With PBEsol, we obtain for orthorhombic Mg2Sr2SiGe (Ima2) a bulk modulus of 44 GPa.

With HSE06, we obtain for orthorhombic perovskite GaYO3 a calculated least direct gap of 5.82 eV.

With r2SCAN, we obtain for CdZn4Se4S (Imm2) a band edge's slope at 300 K (conduction edge at a fixed lattice) of -0.19 meV/K, a band edge's zero point shift (conduction edge at a fixed lattice) of -28 meV and a band edge's shift at 300 K (conduction edge at a fixed lattice) of -73 meV.

With HSE06+D3, we obtain for Mg5SeS4 (I4/mmm) a volume of 17.3 Å³ per atom.

Calculations on Ce on Si's site in amorphous Si3N4 with HSE06 (remark: this method failed its lab check in oxides; a learned potential made the glass) yield a standard deviation over sites of the transition level above valence band (0/-1) of 0.71 eV.

Calculations on Au(001) on ZrO2-ended BaZrO3(001) (cubic perovskite structure) with r2SCAN+rVV10 with HSE06 band edges yield an electron barrier of 2.39 eV.

Calculations on platinum-site iron in monoclinic Cu2PtRh (Cm) (1 in every 9 substituted) with PBEsol yield a density of states within about 0.4 eV of the Fermi level of 0.964 states/eV per atom, a spin polarisation near the Fermi level of -6.69 % and a largest spin moment on one atom of 2.882 μB.

With r2SCAN, we obtain for monoclinic MoGdO4F (P2_1/c) a field gradient Vzz (Gd) of 9.35 ×10²¹ V/m², a field gradient's asymmetry (Gd) of 0.59, a quadrupole coupling size (Gd) of 287 MHz, a highest NQR line (Gd) of 152 MHz, a field gradient Vzz (Mo) of 5.47 ×10²¹ V/m² and a field gradient's asymmetry (Mo) of 0.76.

Calculations on α-LiBO2 with r2SCAN yield a volume of 9.2 Å³ per atom. When LiBO2 (P21/c) is measured, the volume is 9.26 Å³/atom (diffraction).

Calculations on monoclinic Pd8Fe2Te (C2/m) with r2SCAN yield an electrons per atom (filled shells, Fe 3d) of 6.3, a band centre from the Fermi level (filled shells, Fe 3d) of -4.06 eV, an electrons per atom (filled shells, Pd 4d) of 9.3, a band centre from the Fermi level (filled shells, Pd 4d) of -2.95 eV, an electrons per atom (filled shells, Te 5s) of 1.7 and a band centre from the Fermi level (filled shells, Te 5s) of -12.48 eV.

Calculations on orthorhombic ZnIrRhV (Pmm2) with r2SCAN + spin-orbit coupling yield an orbital moments (spins along c, V) of 0.032 μB.

Calculations on trigonal Ni2ScLaAs2 (P-3m1) with r2SCAN yield a states at the Fermi level of 0.28 per eV per atom.

With r2SCAN+rVV10, we obtain for monoclinic Bi2Ag2Rb3Cs (Pm) an electron density of states mass of 0.22 m_e, an effective density of conduction states at 300 K of 2.6e+18 per cm³, a distance to the next conduction band of 0.31 eV, a hole mass of 3.2 m_e, a hole density of states mass of 7.6 m_e and an effective density of valence states at 300 K of 5.3e+20 per cm³.

With r2SCAN+rVV10, we obtain for hexagonal AuY6Sb2 (P-62m) a density of 6.48 g/cm³.

With mBEEF, we obtain for Ca2CdI6 (P-31m) a calculated band gap of 3.19 eV.

With r2SCAN+rVV10, we obtain for α-AlAgO2 a net magnetic moment of 0.00 μB per atom.